Computed values

Within DFT (r2SCAN), ZnPt(CN)4 (P42/mcm, tetragonal) is found to have a volume of 19.3 Å³/atom.
LiTc2Rh3 (P-6m2, hexagonal) was studied in DFT (r2SCAN), where its volume equals 13.8 Å³/atom.
Within DFT (r2SCAN), RhIr2PtAl4 (P4/mmm, tetragonal) is found to have a volume of 13.6 Å³/atom.
MoTeO6 (Pc) was studied in DFT (r2SCAN), where its volume equals 12.1 Å³/atom.
HfTaB2 (P4/mmm, tetragonal) was studied in DFT (PBEsol), where its volume equals 12.7 Å³/atom.
Within SevenNet-0 (machine-learned potential), CaLiO2 (P4/mmm, tetragonal) is found to have a volume of 11.7 Å³/atom.
As measured, NiAs (P63/mmc) at ambient pressure has a volume of 14.07 Å³/atom (diffraction). nickeline (NiAs) (P63/mmc, hexagonal) (under an applied pressure of 8 GPa) was studied in DFT (r2SCAN), where its volume equals 13.4 Å³/atom.
Ge2O3(SO4) (P1, triclinic) was studied in r²SCAN+U, where its volume equals 12.6 Å³/atom.
YCd2InS4 (P-3m1) was studied in hybrid DFT (HSE06), where its volume equals 25.8 Å³/atom.
When unstrained SrSe (Fm-3m) is measured, the volume is 30.23 Å³/atom (diffraction). Within optB88-vdW, rock-salt SrSe (Fm-3m) (+3% biaxial strain in the (001) plane) is found to have a volume of 32.5 Å³/atom.
ordered Sn0.5Ge0.5O (Pc, monoclinic) was studied in vdW-DF3-opt2, where its volume equals 17.8 Å³/atom.
Within r²SCAN+U, CrCl (Cmcm) is found to have a volume of 22.0 Å³/atom.
Measurements on unstrained ScPt3 (Pm-3m) find a volume of 15.45 Å³/atom (diffraction). Within DFT (PBEsol), Cu3Au-type ScPt3 (under uniaxial strain of +3% in the [001] direction) is found to have a volume of 15.6 Å³/atom.
Measurements on ZrH (P42/mmc) find a volume of 13.01 Å³/atom (diffraction). Within DFT (PBEsol), ZrH (P4/nmm) is found to have a volume of 12.8 Å³/atom.
SrTh2N2F4 (P-3m1) was studied in DFT (r2SCAN), where its volume equals 15.8 Å³/atom.
Ge5C3 (P-43m, cubic) was studied in GFN1-xTB (tight binding), where its volume equals 15.3 Å³/atom.
Within DFT (r2SCAN), HgIBr (P212121) is found to have a volume of 38.9 Å³/atom.
Within DFT (PBEsol), ordered Al0.5Ga0.5N (R-3m, rhombohedral) is found to have a volume of 8.8 Å³/atom.
CaCuInP2 (P3m1, trigonal) was studied in hybrid DFT (HSE06), where its volume equals 20.9 Å³/atom.
AlAsO3 (P-31c, trigonal) was studied in r²SCAN+D4, where its volume equals 12.4 Å³/atom.
Within r²SCAN+rVV10, Bi2BrF7 (Imm2, orthorhombic) is found to have a volume of 15.0 Å³/atom.
Experimentally, unstrained CdSe (P63mc) has a volume of 28.05 Å³/atom (diffraction). wurtzite CdSe (P63mc, hexagonal) ((0001)-plane biaxial strain: -1%) was studied in PET-OMat-S (machine-learned potential), where its volume equals 29.5 Å³/atom.
Within r²SCAN+rVV10, V2OsBeP2 (P-4m2, tetragonal) is found to have a volume of 11.9 Å³/atom.
Within DFT (r2SCAN), Tl4Al3Ge3O12Cl (P3, trigonal) is found to have a volume of 17.9 Å³/atom.